| Formula | Symmetry | System | Method | Remark | Result | lab value |
|---|---|---|---|---|---|---|
| SrCa$_{2}$Se$_{3}$ | P$\bar{3}$m1 | - | r2SCAN+rVV10 | - | average on-site force constant of Sr 88 N/m; average on-site force constant of Ca 77 N/m; average on-site force constant of Se 82 N/m | - |
| R-3m LiPb(11-20) on P-4m2 CdZnTe2(112) [zincblende (110)] | - | - | r2SCAN+rVV10 | - | shortest nearest-neighbour distance across the interface 2.73 Å; interface dipole -0.67 eV | - |
| Si–N glass (67 at.% Si and 33 at.% N, 2.565 g/cc) | - | - | r2SCAN with HSE06's shift | a learned potential made the glass; this method failed a lab check: refractive index | RI at 633 nm 3.371 | - |
| rhombohedral KZn2(BO3)Cl2 | No. 155 | Cl vacancy | DD-RSH-CAM | - | donor level (0/+) above E$_{v}$ 6.30 eV; donor level (0/+) below E$_{c}$ 2.38 eV; acceptor level (-/0) above E$_{v}$ 7.11 eV; acceptor level (-/0) below E$_{c}$ 1.57 eV | - |
| TiNi$_{4}$Pt | F$\bar{4}$3m | - | r2SCAN meta-GGA | - | Ti 3d projected DOS at the Fermi level (states/eV per Ti atom) 0.64; Ni 3d projected DOS at the Fermi level (states/eV per Ni atom) 0.63; Pt 5d projected DOS at the Fermi level (states/eV per Pt atom) 0.62 | - |
| BaGa2O4 | I41/a | - | HSE06 hybrid DFT | - | atomic volume 14 Å3/atom | - |
| AlHfSiO$_{x}$N$_{y}$ glass (Al:Hf:Si = 56:33:11, O:N = 50:50) | - | - | r2SCAN+rVV10 | a learned potential made the glass | harmonic specific heat at 500 K 0.512 J/g·K; harmonic specific heat at 600 K 0.538 J/g·K | - |
| Ba$_{12}$Cl$_{5}$F$_{19}$ | P$\bar{6}$2m | - | r2SCAN shifted to the HSE06 gap | - | long-wavelength refractive index 1.62; high-frequency relative permittivity 2.62; real part of the complex refractive index at 589 nm 1.63; long-wavelength Δn 0.006; Δn(589 nm) 0.006; V$_{d}$ 68 | - |
| SrP$_{5}$ | P2$_{1}$/m | - | r2SCAN meta-GGA | metallic, and in good metals electrons carry most of the heat | ratio of bulk to shear moduli (K/G) 1.66; longitudinal sound velocity 4.81 km/s; transverse wave speed c$_{T}$ 2.78 km/s; v$_{m}$ 3.09 km/s; Debye temperature 325 K; lower limit of lattice thermal conductivity 0.72 W/(m·K) | - |
| P$\bar{4}$m2 CdZnTe$_{2}$(100) [zincblende (110)]/P$\bar{4}$m2 AlInP$_{2}$(112) [zincblende (110)] interface | - | - | r2SCAN+rVV10 with HSE06 band edges | - | valence band offset of CdZnTe$_{2}$ with respect to AlInP$_{2}$ 0.40 eV; conduction band offset of CdZnTe$_{2}$ with respect to AlInP$_{2}$ -0.26 eV | - |
| TaWS$_{2}$Se$_{2}$ | R3m | Se-site Br ($\mathrm{Br_{Se}}$) (next to 3 W), 1 in every 8 substituted | rVV10 | - | energy of substitution 0.6 eV | - |
| largely disordered IrZr in contact with HfO$_{2}$, with 4.5 O/nm² at the interface | - | - | r2SCAN meta-GGA | a learned potential made the glass | metal work function after separation from the dielectric 3.954 eV | - |
| Cs$_{3}$AuGe$_{4}$ | Pmmn | ε$_{biax}$ = +1.2% in the (001) plane | r2SCAN meta-GGA | - | atomic volume 38 Å3/atom | unstrained Cs3AuGe4 (Pmmn): volume 35.69 Å³/atom (diffraction) |
| Li$_{13}$In$_{3}$ | Fd$\bar{3}$m | - | r2SCAN meta-GGA | - | unscreened free-carrier plasma energy ħω_p 2.33 eV; lowest plasmon frequency 10.30 eV; plasmonic FOM (−Re ε/Im ε) at 633 nm 2.6; solar absorptivity of the opaque material 26 %; daylight transmission at 10 nm thickness 54 %; mean interband ε″ (800–2500 nm) 69 | - |
| Ba$_{2}$SrSnSe$_{4}$ | P2/m | - | HSE06 hybrid DFT | - | high-frequency relative permittivity 6.28; refr. index 2.51; birefringence 0.094; below-bandgap Fresnel reflectance 0.185; optical polarizability 39.4 Å³ per formula unit | - |
| SrZn(AsO$_{4}$)(OH) | P2$_{1}$2$_{1}$2$_{1}$ | - | r2SCAN meta-GGA | - | electron Fröhlich coupling constant 2.33; polaron binding energy for electrons 122 meV; electron effective mass including polaronic renormalisation 0.64 m_0; Fröhlich electron-phonon coupling parameter for holes 5.93; average energy of the polar longitudinal-optic modes 51 meV | - |